Computed values

r2SCAN run on Pt5PdZr2 in Pbam, No. 55 finished: Zr 4d contribution to N(EF) in states per eV per Zr atom = 0.26, Pd 4d contribution to N(EF) in states per eV per Pd atom = 0.041, Pt 5d contribution to N(EF) in states per eV per Pt atom = 0.036
LDA run on calcium thiosilicate (Ca2SiS4) in Ama2, No. 40 finished: computed band-gap energy = 2.94 eV
HSE06 run on CaTiSb2 in R-3m finished: computed band-gap energy = 0.00 eV
r2SCAN run on Au4Mg3Y2 in P-3m1, No. 164 finished: density of states at the Fermi level with spin-orbit coupling = 0.52 per eV per atom
r²SCAN+rVV10 shifted to the HSE06 gap run on C5H5AgN2O2 in P21/c, No. 14 finished: nb(589 nm) = 1.70, principal index of refraction at λ = 589 nm with vibration direction 33° from c = 1.83, n (λ = 589 nm, E at 17° to a) = 1.91
r2SCAN run on Sn3Pd2IrY3 in P-62m, No. 189 (remark: metallic, and in good metals electrons carry most of the heat) finished: bulk/shear modulus ratio = 2.54, vl = 4.38 km/s, transverse sound velocity = 2.23 km/s, Debye sound velocity vD = 2.50 km/s, ΘD = 267 K, minimum lattice thermal conductivity = 0.63 W m⁻¹ K⁻¹
r2SCAN run on L10 CuAu in P4/mmm, (100) surface, ending in Cu over Au finished: vacuum work function = 4.19 eV
r2SCAN run on BiSn3Ni12 in P4/mmm, No. 123 finished: V/N = 12.8 Å^3/atom
r²SCAN+rVV10 run on botallackite (copper oxychloride) finished: conduction-band mass along the layers = 3.3 m_e, electron effective mass mn* (density of states) = 9.0 m_e, effective conduction band density of states (300 K) = 6.7e+20 cm⁻³, energy separation to the next conduction band of the same spin = 0.00 eV, effective mass of holes = 3.9 m_e, in-plane hole effective mass m*h,∥ = 2.8 m_e
r2SCAN run on NiFeAs4 in P2/m, No. 10 finished: net spin moment = 0.00 Bohr magnetons per atom
r²SCAN+rVV10 shifted to the HSE06 gap run on PaSr3Na2Se6 in C2/m, No. 12 finished: nb(589 nm) = 2.25, n (λ = 589 nm, E nearly ⊥ bc) = 2.25, principal index of refraction at λ = 589 nm with vibration direction 8° from c = 2.29
rVV10 run on ThOHCl in R-3m, No. 166, two-dimensional structure, 2-layer stack (remark: doubtful) finished: average electron effective mass = 3.44 m_e
r2SCAN run on Ag6ScY2 in C2/m, No. 12 finished: Y-site Vzz = 1.25 ×10²¹ V/m², electric field gradient asymmetry η at the yttrium nucleus = 0.29, Sc-site Vzz = 1.02 ×10²¹ V/m², electric field gradient asymmetry η at the scandium nucleus = 0.43, magnitude of the Sc quadrupole coupling constant = 5.44 MHz, highest Sc NQR frequency = 1.14 MHz
r2SCAN run on CaNiGeSi in Cmcm finished: intraband plasma frequency = 4.85 eV, RMS Fermi velocity = 6.38 ×10⁵ m/s, ρ0 × λ = 14.0 ×10⁻¹⁶ Ω m², plasma frequency along the direction where it is lowest = 3.84 eV, Drude plasma energy (maximum over directions) = 5.53 eV, best-axis ρλ = 10.6 ×10⁻¹⁶ Ω m²
r2SCAN run on NpRbCsO4 in I4mm, No. 107 finished: convex hull distance ΔE_hull = 5 meV per atom, atomisation energy per atom = 5.15 eV/atom, mass density = 6.26 g/cm3, formation energy per atom including spin-orbit coupling = -2.731 eV/atom
HSE06 run on Li2CaAg2P2 in R-3m, (10-11) surface, 7.3 Å film finished: surface ionization energy = 3.65 eV
a Pourbaix diagram (r²SCAN, with tabulated energies of ions and oxides) run on PdMgF6 in R-3, No. 148, pH: 7 finished: Pourbaix decomposition energy at pH 7 and 1.23 V = 0.64 eV/atom, fraction of non-O, non-H atoms dissolved or released as gas at pH 7 and 1.23 V = 88 %, Pilling–Bedworth ratio for the O-containing solids formed at pH 7 and 1.23 V = 0.3
r2SCAN run on barium antimonate (BaSb2O6) in P-31m, No. 162, evaluated at temperature T = 600 K finished: lattice thermal conductivity along the a axis within a single 100 nm grain = 4.3 W m⁻¹ K⁻¹, grain-interior phonon thermal conductivity parallel to b at 100 nm grain size = 4.3 W m⁻¹ K⁻¹, grain-interior phonon thermal conductivity parallel to c at 100 nm grain size = 1.5 W m⁻¹ K⁻¹
PBEsol run on CdPb4STe4 in R-3m, No. 166 finished: softest optical mode frequency at q = 0 (negative if unstable) = 32.12 cm⁻¹
r²SCAN with HSE06 band edges run on Ta3NaO8 in Ibam, No. 72, substitutional magnesium on the sodium site, under the most favorable growth conditions for the defect finished: formation energy at the VBM for charge state +1 = -2.57 eV, formation energy at the VBM for charge state 0 = 1.65 eV
rev-vdW-DF2 run on TeAsBr in P3m1, No. 156 finished: softest optical mode frequency at q = 0 (negative if unstable) = 78.10 cm⁻¹
r2SCAN run on VIrCaO6 in C2/c, No. 15 finished: electron effective mass me* along the b direction = 3.7 m_e, electron effective mass at 15° from c* = 7.2 m_e, conduction-band effective mass at 15° from the a axis = 10 m_e
r2SCAN run on CuS2O7 in P-1, No. 2, under 9 GPa (remark: doubtful) finished: average electron effective mass = 5.07 m_e
r2SCAN run on Au5AgSb6 in C2/m, No. 12 finished: reflectance at a wavelength of 450 nm = 78 %, reflectance at a wavelength of 550 nm = 74 %, reflectance at a wavelength of 633 nm = 79 %, reflectance at a wavelength of 650 nm = 80 %